Crystal, Space group, Method, Remark, Result, measured
FrOsCl6, #15, r2SCAN+rVV10, -, computed least direct gap 1.29 eV; computed band gap with spin-orbit coupling 1.05 eV, -
monoclinic Nd4Al2O9, -, HSE06, 4f levels left out, computed least direct gap 5.58 eV, -
Cs2NaFe(CN)6, P21/c, HSE06, -, computed least direct gap 3.08 eV, -
Rb2NpS4, I4/mmm, r2SCAN+rVV10, -, computed least direct gap 0.44 eV; computed band gap with spin-orbit coupling 0.11 eV, -
RbAuPuSe3, Cmcm, HSE06, -, computed least direct gap 0.84 eV, -
AgBiCdF6, #174, HSE06, -, computed least direct gap 5.14 eV; computed band gap with spin-orbit coupling 4.40 eV; computed least direct gap with spin-orbit coupling 4.58 eV, -
germanium monoselenide, #36, HSE06, -, computed least direct gap 1.35 eV, "GeSe (Pnma): smallest direct gap = 1.15 eV (single crystal, room-temperature absorption)"
Ba3LaScS6, #167, r2SCAN+rVV10, -, computed least direct gap 2.42 eV, -
SrLaCeN3, #156, HSE06, -, computed least direct gap 2.04 eV, -
BaCa2WO6, #146, r2SCAN+U, -, computed least direct gap 3.82 eV, -
AuGaSe2, #121, HSE06, -, computed least direct gap 2.27 eV; computed band gap with spin-orbit coupling 2.09 eV; computed least direct gap with spin-orbit coupling 2.25 eV, -
FrTiBr3, #12, HSE06, -, computed least direct gap 2.36 eV; computed band gap with spin-orbit coupling 2.32 eV, -
Sr4Ru6O18Cl, #197, HSE06, -, computed least direct gap 0.61 eV, -
Tl2U3SbO12, #12, HSE06, -, computed least direct gap 2.91 eV, -
BiMg2O2(PO4), #63, GW (G0W0@r2SCAN), -, computed least direct gap 6.12 eV; quasiparticle weight at valence top 0.77; quasiparticle weight at conduction bottom 0.85; computed band gap with spin-orbit coupling 5.68 eV; computed least direct gap with spin-orbit coupling 5.68 eV, -
ordered Mg0.2Cd0.8S, #82, HSE06, -, computed least direct gap 2.59 eV; computed band gap with spin-orbit coupling 2.58 eV, -
stannous chlorofluoride, #62, HSE06, -, computed least direct gap 4.27 eV; computed band gap with spin-orbit coupling 4.20 eV; computed least direct gap with spin-orbit coupling 4.23 eV, -
dilead trioxide, #63, GW (G0W0@r2SCAN), -, computed least direct gap 2.19 eV; quasiparticle weight at valence top 0.74; quasiparticle weight at conduction bottom 0.77; computed band gap with spin-orbit coupling 1.98 eV; computed least direct gap with spin-orbit coupling 2.17 eV, -
α-caesium chloride, -, HSE06, -, computed least direct gap 6.66 eV; computed band gap with spin-orbit coupling 6.60 eV, "band gap = 8.2 eV, band gap = 8.3 eV (CsCl type, mostly low-temperature values)"
RbRa2AtO6, #148, r2SCAN, -, computed least direct gap 2.23 eV; computed band gap with spin-orbit coupling 1.92 eV; computed least direct gap with spin-orbit coupling 2.27 eV, -
TaVO4F2, #1, HSE06, -, computed least direct gap 4.22 eV, -
ScUS4, #12, HSE06, -, computed least direct gap 2.06 eV, -
In3NpF7, Cm, HSE06, -, computed least direct gap 2.63 eV, -
Li2FeF4, Pbam, r2SCANh, -, computed least direct gap 2.87 eV; density 3.27 g/cm³; energy above competing phases 33 meV/atom, -